r2SCAN+rVV10 with HSE06 band edges run on Mg2TeSe (space group P3m1), interstitial Se finished: 0–0 transition energy for electron capture starting from charge state -1 = 1.49 eV, dFC (electron capture, initial charge state -1) = 0.91 eV, mean phonon energy Eph for capture of an electron by the -1 charge state = 27 meV, Huang–Rhys factor S (lower bound, electron capture, q = -1) = 33.3, classical ΔEb for nonradiative electron capture at charge -1 = 0.09 eV, vertical emission energy for radiative electron capture by the -1 state = 0.58 eV
r²SCAN run on LaIrSiH (space group P4/nmm) finished: mean ε2 over 800–2500 nm (interband only, no Drude term) = 8.6
GAM run on Hf4AuZn (space group Cmmm) finished: lowest zone-center optical phonon frequency (negative if imaginary) = 81.04 cm-1
r²SCAN run on Co2UN2 (space group Pmmn, orthorhombic) finished: heat of formation = -0.78 eV atom⁻¹
r2SCAN+U run on CrV(P2O7)2 (space group P1, triclinic) finished: O 2p orbital occupancy per atom = 5.0, occupied O 2p band center relative to the valence band maximum = -4.03 eV
r²SCAN run on Ba2Ga3Si (space group Fmmm, orthorhombic) finished: modulus of rigidity (G) = 39.1 GPa, E = 91.9 GPa, negative ratio of transverse to axial strain = 0.17, theoretical density = 5.09 g/cm3, bulk modulus = 46.7 GPa, universal anisotropy index A^U = 0.15
r²SCAN run on Ca2Ir2GaGe3 (space group Cm, monoclinic) finished: C_abs/V of a small sphere in water (400–700 nm) = 19 μm²/μm³, C_abs/V of a small sphere in water (700–1350 nm) = 6.5 μm²/μm³
r2SCAN with HSE06 band edges run on Sr2Bi2O2Se3 (space group C2/m, monoclinic), v_Sr center, at the allowed chemical potentials that minimize its formation energy (remark: further charges may be stable) finished: defect formation energy E^f for a mid-gap Fermi level = 0.88 eV
GGA-PBEsol run on scheelite-type lutetium orthovanadate (space group I41/a, tetragonal) (remark: without LO-TO splitting) finished: maximum zone-center phonon frequency (no LO-TO splitting) = 827 cm-1 [experiment: highest zone-centre phonon = 830 cm⁻¹ (Raman)]
r2SCAN+rVV10 shifted to the HSE06 gap run on CsCuUSe3 (space group Cmcm, orthorhombic) finished: theoretical absorption onset relative to the band gap = 0.24 eV, optical absorption edge at 10 μm⁻¹ (direct transitions only) = 2.46 eV, 589 nm absorption coefficient due to k-conserving transitions = 0.00 per μm, theoretical maximum power conversion efficiency of a 0.5 μm thick solar cell from direct absorption = 14.0 %
r²SCAN run on Be2Si2P3Sb (space group C2) finished: mean Si-site bond distance (CN = 4) = 2.338 angstrom
r²SCAN run on Ca5Pt2 (space group C2/c, monoclinic) finished: elastic stiffness C11 = 55.3 GPa, elastic stiffness C12 = 24.1 GPa, elastic stiffness C13 = 29.3 GPa, elastic stiffness C22 = 54.6 GPa, elastic stiffness C23 = 33.2 GPa, elastic stiffness C33 = 68.3 GPa
LMBJ run on Ba2ScAgO4 (space group P4/mmm, tetragonal) finished: theoretical Eg (direct) = 3.372 eV
r2SCAN+rVV10 run on HgGaBr (space group P3m1) finished: lowest zone-center optical phonon frequency (negative if imaginary) = 60.09 cm-1
r²SCAN run on ScAl4P5 (space group I-4), on the lattice of ScAl4As5 finished: lowest zone-center optical phonon frequency (negative if imaginary) = 147.0 cm-1
HSE run on monoclinic NiP2 (space group C2/c) finished: a-axis length = 6.464 angstrom, b = 5.570 angstrom, c-axis length = 5.597 angstrom, lattice angle β = 119.14 deg [experiment: a = 6.374, b = 5.616, c = 5.629 Å (single crystal, 100 K, single-crystal X-ray diffraction, on the paper's own axes)]
r²SCAN run on NdZnPO (space group R-3m), at 600 K finished: phononic part of the thermal conductivity = 4.5 W/m-K, monoisotopic lattice thermal conductivity = 4.5 W/m-K, κL at 100 nm grain size = 3.0 W/m-K, thermal diffusivity α (lattice only) = 2.0 mm²/s, CV = 2.26 MJ/(m³ K), heat-capacity-weighted anharmonic linewidth (% of frequency) = 4.1
r2SCAN+rVV10 run on Ca4Se3S (space group P4/mmm, tetragonal), temp. 300 K finished: third-order anharmonic force in classically sampled thermal configurations as a percent of the harmonic force = 17, percentage contribution of four-phonon processes to the scattering of heat-carrying phonons = 10, tunnelling contribution as a percentage of thermal conductivity = 1
r2SCAN+D3(BJ)-ATM run on HfPdCu (space group I4mm), -1.5% biaxial strain in the (110) plane, other dimensions held finished: electronic density of states near the Fermi level (within about 0.2 eV) = 0.354 states/eV per atom, average electron speed at the Fermi level = 5.381 10⁵ m/s, strain energy Es = 9.987 meV/atom, average in-plane normal stress (+ tensile, − compressive) = -7.021 GPa
PET-OMat-S (machine-learned potential) run on Cs2CrF2I4 (space group I4/mmm, tetragonal) (remark: without LO-TO splitting) finished: maximum zone-center phonon frequency (no LO-TO splitting) = 532 cm-1
GGA-PBEsol run on La4MoSbSe2 (space group P2/m, monoclinic) finished: longitudinal sound velocity vl (polycrystalline) = 3.836 km s⁻¹, transverse acoustic velocity vT in polycrystalline form = 2.044 km s⁻¹, Debye temperature from elastic wave velocities = 220.2 K
HSE run on YScO4 (space group Cm) finished: theoretical Eg (direct) = 5.636 eV
r2SCAN+U run on AcUHfO6 (space group P-31c, trigonal) finished: conduction-band effective mass = 6.70 m_e
r2SCAN with spin–orbit coupling run on KBiCl4 (space group C2/c) finished: r2SCAN-calculated gap including spin-orbit effects = 3.14 eV